Simulation summary

r2SCAN meta-GGA gives Pd3Rh3Hf2 (Pmmm, #47) a d ln μ/d ln V of the magnetic moment μ of 5.67 and a bulk modulus (K) of 212 GPa.
r²SCAN+rVV10 predicts that a film of face-centered cubic gold(110) on tetragonal AlGaAs2(100) [zincblende (110)] (remark: this method failed a lab check: work of separation) has a separation work of 1.48 J/m^2.
r²SCAN+U and HSE06 predicts that BaFe2P2O8 (P1, #1) has an optical dielectric constant of 3.12, an ionic permittivity of 6.84, an optical index n of 1.77, a birefringence of 0.085, a reflectivity below the band gap of 0.077 and an optical polarizability of 16.0 Å³ per formula unit.
r²SCAN+rVV10 with HSE06 band edges predicts that a vacant tellurium site (Va(Te)) in stannite-type CdCu2SiTe4 has an unpaired electron number in the q = 0 state of 0.00, an unpaired electron number in the q = -1 state of 1 and an unpaired electron number in the q = -2 state of 0.00.
r2SCAN meta-GGA predicts that the (201) facet of Pd3P (Pnma, #62) has a surface energy σ of 1.26 J/m^2.
HSE06 hybrid DFT gives ScVO4 (C2/m) a calculated VBM–CBM gap of 3.83 eV. Experiment gives ScVO4 (I41/amd) an optical gap of 3.49 eV (77 K, lowest band of the luminescence excitation spectrum).
M06 gives lanthanum indate (P63/mmc, #194) ((0001) biaxial strain, ε_∥ = +2.4%, ε_⊥ = 0) a calculated direct gap E_g,dir of 4.017 eV.
r2SCAN meta-GGA predicts that BaIrZn2Sn (P4/mmm) has a DOS(E_F) of 0.58 per eV per atom.
r2SCAN meta-GGA gives AlRuSc (I4mm, #107) a heat of formation of -0.69 eV per atom.
BLYP gives rubidium iron molybdate (P-3m1, #164) a calculated smallest direct band-gap energy E_g,dir of 1.15 eV.
r²SCAN with HSE06 band edges predicts that oxygen-site nitrogen (N(O)) in zircon (ZrSiO4) has an unpaired electron number in the q = -1 state of 0.00.
HSE06 hybrid DFT predicts that In3Al3N5P (Cm) has a calculated E_gap (HOMO-LUMO) of 0.000 eV.
DD-RSH-CAM gives Ge on C's site in Si2(CN2)N2 (Aea2) a (+1/+2) defect level above the top of the valence band of 0.19 eV, a (+1/+2) defect level below the bottom of the conduction band of 7.28 eV, a (0/+1) defect level above the top of the valence band of 1.34 eV, a donor ionization energy (0/+1) of 6.12 eV, an acceptor ionization energy (-1/0) of 3.73 eV and a (-1/0) defect level below the bottom of the conduction band of 3.73 eV.
r²SCAN+U shifted to the HSE06 gap predicts that VMnMgF6 (P42nm, #102) has an ordinary-ray index of refraction at a wavelength of 589 nm of 1.48 and a refractive index n in the crystallographic c direction at λ = 589 nm of 1.51.
HSE06+BSE predicts that LiNbO3-type zinc metatitanate (+3.6% strain applied along the [0001] axis) has an E_b^exc of the direct-exciton ground state of 0.519 eV, a first bright exciton energy E_X of 4.218 eV and a refractive index at λ = 589 nm from the Bethe–Salpeter equation of 2.409.
r2SCAN meta-GGA gives CoZnGe (P42/mmc) an ω_p of 5.61 eV, a Fermi velocity v_F (rms) of 5.78 ×10⁵ m/s, a ρ_0λ product of 9.76 ×10⁻¹⁶ Ω m², an ω_p,min of 4.23 eV, a largest principal value of ω_p of 6.19 eV and a best-axis ρλ of 7.96 ×10⁻¹⁶ Ω m².